La3Au8Ga3 in C2/m, #12 by r2SCAN => nearest neighbours (Au–Ga) 2.54 Å, nearest neighbours (La–Au) 3.11 Å
LiGaGe in P63mc, #186 by r2SCAN => bulk modulus 61 GPa
alpha-GeTe in R3m, at 0.5 GPa by PBEsol => lowest optical phonon at the zone centre (negative if imaginary) 73.79 cm⁻¹, mean lattice thermal conductivity at 300 K 4.468 W/(m K), lattice thermal conductivity along the c axis at 300 K 3.927 W/(m K), mean lattice thermal conductivity at 300 K with a single isotope of each element 4.569 W/(m K); vs lab value: GeTe (R3m) at ambient pressure: thermal conductivity = 1.75 W/(m K) (polycrystal, 295 K, less the electrons' part, laser flash), thermal conductivity = 8 W/(m K) (300 K)
YRhAuAg in Pmmm, #47 by MACE-MPA-0 (machine-learned potential) => formation energy -0.53 eV per atom
LiZn2GaAl in I-4m2, #119 by HISS => density of states within about 0.2 eV of the Fermi level 0.319 states/eV per atom
LiCd2GaS4 in I-42m, #121 by HSE06 => computed smallest direct gap 3.082 eV
Zn2Mn(AsO4)2 in P-1, #2 by r2SCAN+U => gap slope with pressure -23.8 meV/GPa, computed gap slope with log volume 1.84 eV, computed least direct gap slope with log volume 1.84 eV, log moment slope with log volume 0.02, hydrostatic bulk modulus 77.2 GPa
LiBS3 in Pnma, #62 by r2SCAN => quadrupole coupling size (B) 0.189 MHz, highest NQR line (B) 0.095 MHz
K3GeSe3 in C2/m, #12 by HSE06 => computed least direct gap 2.88 eV, computed band gap with spin-orbit coupling 2.83 eV
Cu2MgGeTe3S in Cm, #8 by r2SCAN+rVV10 => formation energy -0.39 eV per atom
AgVF5 in C2/c, #15 by r2SCAN+U shifted to the HSE06 gap => computed onset above band gap 0.05 eV, onset of direct absorption at 10 per μm 2.77 eV, direct absorption at 589 nm 0.00 per μm, efficiency of an ideal solar cell 0.5 μm thick by direct absorption 12.9 %
ZnMnCr4Se8 in F-43m, #216 by r2SCAN => bulk over shear modulus 2.32, longitudinal sound speed 4.74 km/s, transverse sound speed 2.48 km/s, mean sound speed 2.78 km/s, Debye temperature 298 K, minimum lattice thermal conductivity 0.70 W/(m K)
Ca2HoTaO6 in P21/c by HSE06 (remark: 4f levels left out) => computed least direct gap 5.73 eV, computed band gap with spin-orbit coupling 5.62 eV, computed least direct gap with spin-orbit coupling 5.62 eV
CsAgLaBr5 in C2/c, #15 by r2SCAN+rVV10 => distance to the next valence band 0.10 eV
Ag3ThBr8 in R-3m, #166 by HSE06 => computed gap of one spin 4.31 eV
LiCN in Pnma by r2SCAN (remark: doubtful: it relaxed to a cell whose proportions differ from the given one's by over 8%) => hole mass (harmonic mean over directions) 6.592 m_e
Ta2O5 in Cmcm by r2SCAN => computed least direct gap with spin-orbit coupling 3.78 eV; vs lab value: Ta2O5 (Amm2): band gap = 4.0 eV (powder, diffuse reflectance)
ScZrGe2As2 in P4mm, #99 by PBEsol => lowest optical phonon at the zone centre (negative if imaginary) 71.67 cm⁻¹
CuNiCo4Se8 in F-43m, #216 by r2SCAN => mean Bader basin volume (Cu) 14.4 Å³, mean Bader basin volume (Ni) 14.2 Å³, mean Bader basin volume (Co) 10.2 Å³, mean Bader basin volume (Se) 21.6 Å³
C12H13NO in P21, #4 by r2SCAN+rVV10 shifted to the HSE06 gap => onset of direct absorption at 1 per μm 2.77 eV, computed onset above band gap 0.00 eV, onset of direct absorption at 10 per μm 3.18 eV, direct absorption at 589 nm 0.00 per μm, efficiency of an ideal solar cell 0.5 μm thick by direct absorption 6.9 %
NiAs-type PtSn in P63/mmc, +1.5% biaxial strain in the (0001) plane, other dimensions held by PBEsol => lowest optical phonon at the zone centre (negative if imaginary) 67.20 cm⁻¹
CsVO2(SeO3) in P21, #4, (100) face, terminated by O over O, from the bulk band edges by HSE06 => surface ionization energy 7.98 eV
LaZn10Al2 in Fmmm, #69 by r2SCAN => quadrupole coupling size (Al) 2.76 MHz, highest NQR line (Al) 0.741 MHz
Sr3CaF8 in I4/mmm, holes by r2SCAN + SOC => Seebeck coefficient at 900 K (doping 1e+18 per cm³) 958 μV/K, Seebeck coefficient at 900 K (doping 1e+19 per cm³) 760 μV/K, Seebeck coefficient at 900 K (doping 1e+20 per cm³) 562 μV/K, Seebeck coefficient at 900 K (doping 1e+21 per cm³) 364 μV/K